1. Hf2N (hafnium nitride) (No. 164), spin-orbit: if heavy: the Boltzmann equation for a metal (r²SCAN, scaled by Ziman's formula, with PBEsol's spin-orbit correction) Ziman resistivity ρe-ph at T = 77 K (r²SCAN plus SOC correction, if any) 6.16 uOhm cm
2. langasite-type Ca3Al3NbSi2O14, fluorine at the oxygen position, crystallographic site 2d, x/a = 1/3, y/b = 2/3, z/c = 0.78: r²SCAN with HSE06 band edges (remark: further charges may be stable) zero-phonon transition energy for hole capture by the q = 0 defect 4.35 eV, reorganization energy for hole capture by the q = 0 defect 1.34 eV, mean phonon energy of the q → q + 1 hole-capture transition with q = 0 66 meV, lower bound on the HR factor for hole capture at charge 0 20.2, classical hole capture barrier (q = 0) 1.71 eV, vertical emission energy for radiative hole capture by the 0 state 3.02 eV
3. Co2NbSi2 (cobalt niobium silicide) (No. 139): DFT (PBEsol) intrinsic resistivity at 300 K 13 uOhm cm
4. SiH8 (No. 119), at 1 GPa: G0W0+BSE Eb^exc of the direct-exciton ground state 2.150 eV, photon energy of the first optically allowed exciton resonance 8.819 eV, n(589 nm) with excitonic effects 1.562
5. Hf2TiNi4Sb4 (hafnium titanium nickel antimonide) (No. 121), n-type conduction: HSE06 + spin-orbit coupling thermoelectric power (TEP) at 900 K with doping of 1e+18 per cubic centimetre -118 μV/K, thermoelectric power (TEP) at 900 K with doping of 1e+19 per cubic centimetre -442 μV/K, thermoelectric power (TEP) at 900 K with doping of 1e+20 per cubic centimetre -311 μV/K, thermoelectric power (TEP) at 900 K with doping of 1e+21 per cubic centimetre -141 μV/K
6. intermetallic LaAu3Ga2 (No. 12): r2SCAN meta-GGA N(EF) with SOC 0.43 per eV per atom
7. PbO(100)/Na2Se(111): r²SCAN+rVV10 work of separation W_sep 0.23 J/m2, minimum interfacial distance 3.16 Å, interface dipole 0.27 eV
8. intermetallic PdCu3Au4 (No. 123): r2SCAN meta-GGA D(EF) 0.30 per eV per atom
9. Ti3W2O12 (Pbcn): r2SCAN meta-GGA G-modulus 31.6 GPa, tensile modulus 80.9 GPa, lateral contraction ratio ν 0.28, calculated density 4.18 g/cc, bulk modulus 56.8 GPa, universal anisotropy 0.49
10. R-3m Pt2Te3(0001) on P-3m1 Pr2O2Se(0001): r²SCAN+rVV10 (remark: this method failed a lab check: work of separation) work of separation W_sep 0.51 J/m2
11. Ni7Si3 (nickel silicide) (No. 12): r2SCAN meta-GGA D(EF) 0.52 per eV per atom
12. intermetallic Pd2AuGa4 (No. 12): r2SCAN meta-GGA N(EF) with SOC 0.32 per eV per atom
13. Ba2AuGa (R3m): r²SCAN+rVV10 E_exfol 26.7 meV/Å², per-atom exfoliation energy 124 meV/atom, monolayer density of states at the Fermi level 0.16 per eV per atom, band overlap energy of an isolated layer 0.24 eV, work function of the layer 2.43 eV
14. orthorhombic perovskite BaHfS3: r2SCAN meta-GGA density-of-states mass of conduction electrons 0.50 m_0, NC (300 K) 8.8e+18 per cm³, energy of the next conduction band above the lowest one 0.03 eV, hole effective mass 1.7 m_0, valence-band density-of-states effective mass 3.0 m_0, effective density of states for holes at T = 300 K 1.3e+20 per cm³
15. intermetallic Pu4BiPb3 (No. 221): PET-OMat-S (machine-learned potential) (remark: not the ground state; without LO-TO splitting) ω_max(Γ) 105 cm-1
16. Rb2LiNbS4 (Fddd): r²SCAN+rVV10 shifted to the HSE06 gap energy at which direct absorption first reaches 1 per micrometre 3.26 eV, calculated absorption onset energy minus bandgap 0.13 eV, energy at which direct absorption first reaches 10 per micrometre 3.56 eV, absorption coefficient at 589 nm from direct transitions 0.00 per μm, theoretical maximum power conversion efficiency of a 0.5 μm thick solar cell from direct absorption 2.4 %
17. Ti2Mo2Ru (I4/mmm), Sc substituting for Ti, 1 in 10: HSE06 hybrid DFT density of states within about 0.4 eV of the Fermi energy 0.472 states/eV per atom
18. La2MgNi3As4 (lanthanum magnesium nickel arsenide) (No. 115): r2SCAN meta-GGA worst-axis ρ0λ 37.4 ×10⁻¹⁶ Ω m²
19. Mg5Ag2 (Ibam): r2SCAN meta-GGA width of the hyperbolic frequency range 0.00 eV, mean interband ε″ (800–2500 nm) 35
20. alpha-Bi2Se3, tin at the bismuth position, Δμ at the growth limit of lowest defect ΔHf: r²SCAN+rVV10 with HSE06 band edges (remark: further charges may be stable) midgap formation energy 0.24 eV
21. intermetallic MgCo2Sn2 (No. 59): r2SCAN meta-GGA bulk modulus 81 GPa
22. chlorspodiosite (Ca2(PO4)Cl), hole transport: r²SCAN + spin-orbit coupling thermoelectric power (TEP) at 300 K with doping of 1e+18 per cubic centimetre 676 μV/K, thermoelectric power (TEP) at 300 K with doping of 1e+19 per cubic centimetre 478 μV/K, thermoelectric power (TEP) at 300 K with doping of 1e+20 per cubic centimetre 284 μV/K, thermoelectric power (TEP) at 300 K with doping of 1e+21 per cubic centimetre 108 μV/K
23. CsMg3ZnP3 (cesium magnesium zinc phosphide) (No. 25): r2SCAN meta-GGA electron effective mass me* along the a direction 0.34 m_0, electron effective mass me* along the b direction 0.36 m_0, electron effective mass along c 0.45 m_0
24. Mn2RhN (manganese rhodium nitride) (No. 166): r2SCAN meta-GGA dNN(Mn–N) 2.04 Å, dNN(Mn–Rh) 2.65 Å
25. La2NiAs2 (P63/mmc): r2SCAN meta-GGA occupied As 4s band centre relative to EF -10.48 eV, n(As 4p) per atom summed over filled states 3.9, occupied As 4p band centre relative to EF -2.56 eV
26. NaAuSe2 (sodium gold selenide) (No. 14): r2SCAN meta-GGA volume 24 Å3/atom [experiment: volume = 23.74 Å³/atom (diffraction)]
27. ZnGa2SeSTe2 (No. 1): DFT (PBEsol) minimum optical phonon frequency ω_min at the Γ point (imaginary modes negative) 67.25 cm-1
28. 2H-SiC (P63mc): r2SCAN meta-GGA energy of the nonpolar reference structure relative to the polar phase 485 meV/atom
29. intermetallic TiFeCoGa (No. 216), at the lattice parameters of TiFeCoAl: DFT (PBEsol) density of states within about 0.2 eV of the Fermi energy 0.194 states/eV per atom, avg. Fermi velocity vF 2.333 10⁵ m/s, largest single-site spin moment (m_max) 0.000 μB
30. TiMo2S6 (Cm), -2% biaxial strain in the (100) plane: r²SCAN+D3(BJ) a-axis lattice constant 12.23 Å, cell length b 3.150 Å, lattice parameter c 9.376 Å, calculated density 4.517 g/cc, ⟨dNN⟩ 2.386 Å, shortest bond length from Mo to its first coordination sphere 2.376 Å
31. BaCaMnF7 (barium calcium manganese fluoride) (No. 14): HSE06 hybrid DFT largest unsigned sphere-projected magnetic moment among manganese sites 3.26 μB
32. HfCoGe (Pnma), (001) surface, ending in Co over Ge: r2SCAN meta-GGA E_vac − EF 4.5 eV